Computed values

Co2Hf4NiPt in Pm, at 5 GPa; r²SCAN; calculated band gap: 0.0 eV
Cd2Na6O8 in P3m1; HSE; calculated band gap: 1.8 eV
ordered Ga0.75Al0.25Sb in Amm2, +2.4% uniaxial strain along [001]; HSEsol; calculated band gap: 0.9 eV
C14H12N2O4Pb in P-1; HSE; calculated band gap: 3.5 eV
H8Mn3P2O12 in P21/c; TPSSh (remark: not the ground state); calculated band gap: 3.9 eV
Tl4InBr5 in I4/m, (110) surface, 7.3 Å film; HSE; calculated band gap: 3.0 eV
CoFe2V in P4/mmm; HSE; calculated band gap: 0.0 eV
Na4Sb2Sr in R-3m; HSE; calculated band gap: 1.3 eV
CaCd7Cu16S32Sn8 in I-42m; r2SCANh; calculated band gap: 1.0 eV
ZnPtPd2 in P4/mmm; HSE; calculated band gap: 0.0 eV
Al3LaO6 in C2/c; r²SCAN; calculated band gap: 4.7 eV
AlGaSe2Te2Zn in C2; HSE; calculated band gap: 2.3 eV
Mg3GaN in Pm-3m; HSE; calculated band gap: 0.0 eV
lithium oxide in Fm-3m, on the r2SCAN structure; DD-RSH-CAM; calculated band gap: 9.1 eV; vs expt.: optical gap = 6.6 eV (optical absorption)
Ba3MgO6Rh in R-3c; HSE; calculated band gap: 1.6 eV
PSbSn in Cm; HSE; calculated band gap: 0.0 eV
CaZn2GaAl in I-4m2, (100) surface, 8.1 Å film; HSE; calculated band gap: 0.0 eV
ZnBe3Se4 in P-43m; HSE; calculated band gap: 3.6 eV
Cu2Li2O9S2 in P42; HSE; calculated band gap: 3.6 eV
dimanganese boride in I4/mcm, +3% biaxial strain in the (001) plane; LDA; calculated band gap: 0.0 eV; vs expt.: unstrained Mn2B (phase not stated): band gap = 0 eV (a metal, no gap)
magnesium metaphosphate in C2/c; r²SCAN; calculated band gap: 6.5 eV
KScTe3Zn in Cmcm; r2SCAN+rVV10; calculated band gap: 1.2 eV
BNbO4(1 1 0) in F-43m, 5.4 Å film; HSE; calculated band gap: 1.5 eV
Cd2Zn4SeTe5 in P3m1; GGA-PBEsol; calculated band gap: 0.3 eV
C10H8Cl2HgN2S2 in C2/c; HSE; calculated band gap: 4.4 eV
Pt2Pd2Ni5 in C2/m, (001) surface, 11.0 Å film; HISS; calculated band gap: 0.0 eV
BiKSeTe(11-20) in R3m, 4.4 Å film; HISS+SOC; calculated band gap: 2.0 eV
ordered Ba0.5Sr0.5Co2P4 in P4/mmm, +1% biaxial strain in the (001) plane; TM; calculated band gap: 0.0 eV
Ga2AlN2P in Imm2; LDA; calculated band gap: 0.1 eV
Ag2BaGeS3Te in P1; HSE; calculated band gap: 1.3 eV
MnFeCo16 in C2/m; GGA-PBEsol; calculated band gap: 0.0 eV
wurtzite zinc sulfide, -1% biaxial strain in the (10-10) plane; PBEsol+D3(BJ); calculated band gap: 2.1 eV; vs expt.: unstrained ZnS (2H, P63mc): band gap = 3.91 eV (2 K, gap at Gamma)